KAu(CN)2 [R-3] by r²SCAN → theoretical bandgap energy 2.92 eV
rock-salt strontium selenide [Fm-3m, #225], uniaxial strain ∥ [001]: +1.5% by WC → theoretical bandgap energy 2.05 eV [observed: unstrained SrSe (NaCl type, Fm-3m): band gap = 3.81 eV (single crystal, 2 K, indirect, X conduction band to Γ valence band)]
Cu3NbS2O2 [Cmm2] by r²SCAN → theoretical bandgap energy 1.56 eV
perovskite KZnF3 [Pm-3m] by HSE06@PBE → theoretical bandgap energy 6.29 eV
ZrSiC2 [R3m, #160] by r²SCAN0 → theoretical bandgap energy 2.56 eV
SnNiScLi [F-43m, #216] by r²SCAN+rVV10 → theoretical bandgap energy 0.55 eV
LiGaSe2 (LGSe) [Pmc21, #26] by HSE → theoretical bandgap energy 2.34 eV [observed: LiGaSe2 (Pna21): band gap = 3.66 eV (at 80 K, from the optical absorption edge, on a single crystal)]
MgPbK2I6 [P312, #149] by r²SCAN+rVV10 → theoretical bandgap energy 3.66 eV